Calculated properties

DFT-LDA predicts that Ag3In (space group Pmm2, No. 25) (remark: without LO-TO splitting) has a maximum zone-center phonon frequency (no LO-TO splitting) of 188 cm^-1.
DFT (PBEsol) gives LaCu2 (space group P6/mmm, No. 191) (under 7.5 GPa) a basal-plane ρλ of 9.344 10⁻¹⁶ Ω m² and a c-axis resistivity–mean free path product of 13.64 10⁻¹⁶ Ω m².
DFT (PBEsol) gives Cr3MoO12 (space group I4mm, No. 107) (under 6 GPa) (remark: doubtful) a unit cell dimension a of 6.983 Å, a unit-cell edge length c of 8.020 Å, a ρ_calc of 3.770 g/cm3, a mean NN distance of 1.682 Å and a Cr-site bond distance averaged over the first neighbor shell of 1.817 Å.
r2SCAN meta-GGA gives Dion–Jacobson RbSr2Ta3O10 a ρ_calc of 6.78 g/cm3 and an atomization energy per atom of 6.72 eV atom⁻¹.
GW (G0W0 from PBE) gives MgBeO2 (space group P3m1, No. 156) a theoretical minimum direct band gap of 6.994 eV.
DFT-LDA gives an atomically thin sheet of ZrSeTe (space group P3m1, No. 156) (1-layer-thick film) a cleaving energy of 0.26 J/m2.
DFT (PBE) gives columbium a mean atomic volume of 18.1 Å³ per atom. In the lab, it shows a volume of 18.07 Å³/atom (diffraction).
DFT (PBE) predicts that AgBiO2 (space group R-3m, No. 166) (remark: without LO-TO splitting) has a maximum zone-center phonon frequency (no LO-TO splitting) of 358 cm^-1.